Computed values

r2SCAN predicts that Ca₂Cu₃Ge₂ (C2/m) has a density of states at the Fermi level of 0.29 per eV per atom.
HSE06 predicts that Cl in an interstitial position in amorphous ZrAlO (atomic ratio Zr:Al:O = 18.2:18.2:63.6) (average over sites) (remark: this method missed its lab check; a learned potential made the glass) has a vertical charge transition level above the VBM, charge 0 to -1 of 3.11 eV and a 0 → -1 charge transition level below the conduction band bottom, atoms fixed in the relaxed structure of charge state 0 of 2.16 eV.
r2SCAN+U predicts that LiCoPO₄ (lithium cobalt(II) phosphate) (C2/c) (600 K) has a third-order force as a percentage of the second-order force for classical thermal displacements of 20, a percentage share of four-phonon interactions in the scattering of heat-conducting phonons of 14 and a percent of lattice heat conduction due to interband phonon tunneling of 17.
rVV10 gives P (P2/m) (+1% uniaxial strain along [010], other dimensions held) (remark: without LO-TO splitting) a highest phonon wavenumber at q = 0 (without LO–TO splitting) of 442 cm⁻¹. Experimentally, unstrained P (orthorhombic A17 black phosphorus, Cmce) has a highest zone-centre phonon of 467 cm⁻¹ (Raman).
HSE06 predicts that Y3CuSe6 (P-1) (+3% uniaxial strain along [001], other dimensions held) (remark: doubtful) has a calculated min. direct gap of 0.470 eV.
r2SCAN+rVV10 predicts that C8H19ClGaN (P-1) has a convex hull distance ΔE_hull of 75 meV/atom, a crystal binding energy relative to isolated atoms of 4.08 eV atom⁻¹ and a volumetric mass density of 1.50 g cm⁻³.
GW (G0W0 from r2SCAN) predicts that Sr₄Bi₂O (I4mm) has a calculated energy gap of 1.91 eV.
r2SCAN gives Pt₅ZnBi (P4/mmm) an imaginary part of the dielectric constant due to interband transitions at 0.5 eV of 49, an imaginary part of the dielectric constant due to interband transitions at 0.75 eV of 61, an imaginary part of the dielectric constant due to interband transitions at 1 eV of 84, an imaginary part of the dielectric constant due to interband transitions at 1.25 eV of 50, an imaginary part of the dielectric constant due to interband transitions at 1.5 eV of 41 and an imaginary part of the dielectric constant due to interband transitions at 2 eV of 32.
r2SCAN+rVV10 predicts that C6H4Cl4GaNSTe (P-1) has a per-atom electron population of the occupied Te(5p) states of 2.9, an occupied Te 5p band centre relative to the VBM of -3.12 eV, a per-atom electron population of the occupied S(3p) states of 3.9, an occupied S 3p band centre relative to the VBM of -3.18 eV, a per-atom electron population of the occupied Cl(3p) states of 5.4 and an occupied Cl 3p band centre relative to the VBM of -2.15 eV.
r2SCAN+rVV10 shifted to the HSE06 gap predicts that Tl2Pb(SeO4)2 (R-3m) has a RI (long-wavelength limit) of 2.02, an ε_inf of 4.09, a refractive index at a wavelength of 589 nm of 2.07, a long-wavelength birefringence of 0.033, a birefringence at a wavelength of 589 nm of 0.037 and an Abbe's number of 28.
HSE06 + SOC gives electron carriers in Zr₂NiAs₂ (P6₃/mmc) a (PF/τ)_max (600 K) of 18 ×10¹⁰ W/(m K² s) and a (PF/τ)_max (900 K) of 32 ×10¹⁰ W/(m K² s).
r2SCAN + SOC predicts that holes in SrMg₂Ga₂N₄ (Cm) has a thermoelectric power at room temperature and a carrier density of 1e+18 cm⁻³ of 713 μV/K, a thermoelectric power at room temperature and a carrier density of 1e+19 cm⁻³ of 515 μV/K, a thermoelectric power at room temperature and a carrier density of 1e+20 cm⁻³ of 324 μV/K and a thermoelectric power at room temperature and a carrier density of 1e+21 cm⁻³ of 154 μV/K.
r2SCAN gives KNaLiBr3 (P21/m) an electronic band gap at the r2SCAN level without SOC of 5.07 eV.
r2SCAN+rVV10 predicts that C₁₃H₉N₃O₅ (P2₁) has an average volume per atom of 9.5 Å³ per atom.
r2SCAN predicts that PdPtAu₂Sn₆ (P2₁/c) has a ρλ product along the least favorable axis of 24.3 ×10⁻¹⁶ Ω m².
LDA predicts that ordered MoSe₀.₂₅Te₁.₇₅ (P3m1) (ε_biax = -1.2% in the (0001) plane) has a hole conductivity effective mass (directional harmonic mean) of 2.398 m_e, an E_strained − E_unstrained of 4.062 meV/atom and a ⟨σ∥⟩ (tension positive) of -2.216 GPa.
r2SCAN gives Mg₂MoO₄ (P4₁22) a mean-field critical temperature of 527 K, a Weiss constant θ of -554 K, a bandwidth of the spin-wave dispersion of 151 meV, a maximum magnon velocity of 50 km s⁻¹ and a spin-wave velocity along the slowest direction of 13 km s⁻¹.
HSE06 gives Al 2p3/2 in La₃AlS₆ (Cmc2₁) a binding energy below the valence band edge of 72.53 eV.
r2SCAN+rVV10 gives ordered Mg₀.₅Cd₀.₅Se₀.₅S₀.₅ (R3m) a principal EFG component Vzz at the Mg site of 0.36 ×10²¹ V/m², a (Vxx − Vyy)/Vzz at the Mg site of 0.00, an absolute value of eQV_zz/h at the magnesium nucleus of 1.71 MHz, a Mg NQR frequency ν_NQR (highest line) of 0.513 MHz, a principal EFG component Vzz at the Cd site of -1.32 ×10²¹ V/m² and a (Vxx − Vyy)/Vzz at the Cd site of 0.00.
AM05 gives Co substituting for In in spinel CdIn2O4 (Fd-3m) (12.5% Co) (remark: doubtful) a calculated widest gap in the density of states around EF of 1.182 eV.
r2SCAN gives Sr2BN2F (Pnma) a hole polaron binding energy (Fröhlich model) of 192 meV and a Fröhlich binding energy for electrons of 110 meV.
r2SCAN gives V₄WOs (Cmmm) a calculated energy gap of 0.00 eV.
HSE06 gives a (001)-oriented surface of Sc₂FeC₂ (C2/m) (t_film = 10.8 Å) a net spin moment of 0.43 Bohr magnetons per atom.
r2SCAN+rVV10 and r2SCAN predicts that InSbSe (Cm) has an elastic constant C44 of 14.0 GPa, an elastic constant C55 of 10.5 GPa, an elastic constant C66 of 9.6 GPa, an elastic constant C15 of 2.0 GPa, an elastic constant C25 of -4.3 GPa and an elastic constant C35 of -6.1 GPa.